Calculated properties

Al1 C3 Y3 (Pmma, No. 51), holes by HSE06 + SOC → Seebeck coefficient at 600 K and a carrier concentration of 1e+18 cm⁻³ -1 μV K⁻¹, Seebeck coefficient at 600 K and a carrier concentration of 1e+19 cm⁻³ -1 μV K⁻¹, Seebeck coefficient at 600 K and a carrier concentration of 1e+20 cm⁻³ -1 μV K⁻¹, Seebeck coefficient at 600 K and a carrier concentration of 1e+21 cm⁻³ -5 μV K⁻¹
B4 Fe4 Ga1 (Immm, No. 71) by r2SCAN → theoretical density 7.14 g/cm^3, signed distance to the hull of all other phases (positive above) 47 meV per atom, cohesive energy 5.32 eV/atom, total density of states (TDOS) at E_F 0.40 per eV per atom
Au1 Ba4 Li3 Pd4 Zn4 (R3m, No. 160) by PBEsol → B_0 44 GPa
As2 S1 Se2 (C2/m, No. 12) by r²SCAN+rVV10 → ΔH_f -0.12 eV/atom
Pm-3m BaZrO3(110) on Fd-3m Ca2Ta2O7(110) by r²SCAN+rVV10 with HSE06 band edges → VBM of BaZrO3 relative to Ca2Ta2O7 -0.381 eV, CBM of BaZrO3 relative to Ca2Ta2O7 0.587 eV
Al1 Cr6 Si1 (Pm-3, No. 200) by r2SCAN → density of states at the Fermi level 0.44 per eV per atom
Ni2 Pt1 Rh5 (I4/mmm, No. 139) by r2SCAN → calculated fundamental gap including spin–orbit effects 0.00 eV
W2O3(PO4)2 (Pnma), interstitial O, in the growth that favours it most by r²SCAN with HSE06 band edges → formation energy (charge +2, Fermi level at VBM) -1.02 eV, formation energy (charge +1, Fermi level at VBM) 0.04 eV, formation energy (charge 0, Fermi level at VBM) 2.16 eV, formation energy (charge -1, Fermi level at VBM) 6.41 eV, formation energy (charge -2, Fermi level at VBM) 8.87 eV
Au5 Cu1 Zn6 (Immm, No. 71) by r2SCAN → volume-normalised absorption cross-section of a small spherical particle in water over 400–700 nm 18 μm²/μm³, volume-normalised absorption cross-section of a small spherical particle in water over 700–1350 nm 1.2 μm²/μm³
iron monoaluminide (Pm-3m, No. 221) by optB88-vdW → ΔH_f -0.34 eV/atom [experiment: formation enthalpy -50 kJ/mol (thermochemical measurement)]
Cu3 S3 Sr1 (R-3, No. 148) by r2SCAN → ΔH_f -0.86 eV/atom
Ni5 Si3 (P63/mcm, No. 193) by r2SCAN → Drude plasma energy ħΩ_p 3.59 eV, root-mean-square Fermi velocity 3.84 ×10⁵ m/s, figure of merit ρ_0λ 16.7 ×10⁻¹⁶ Ω m², plasma frequency along the direction where it is lowest 3.13 eV, largest principal value of ω_p 4.36 eV, product of resistivity and electron mean free path along the most favourable axis 11.3 ×10⁻¹⁶ Ω m²
La2OSBr2 (Pmc21) by r²SCAN+rVV10 → ΔH_f -2.79 eV/atom
ScMn2C2 (Fddd) by r2SCAN → on-site magnetic moment m_Sc -0.05 Bohr magnetons, on-site magnetic moment m_Mn 1.23 Bohr magnetons, on-site magnetic moment m_C -0.12 Bohr magnetons
PtPd8Zn2 (C2/m) by PBEsol → ΔH_f -0.25 eV/atom
monoclinic HfO2 (P21/c), S on O's site next to Ta on Hf's site by HSE06 (remark: S_O–Ta_Hf(+5) may not be converged; the host may rearrange around S_O–Ta_Hf(+5); a level of S_O–Ta_Hf may be missing) → E_b for (S_O-Ta_Hf) (q = +5) formed from S_O (q = +4) + Ta_Hf (q = +1) (positive means attraction) -0.75 eV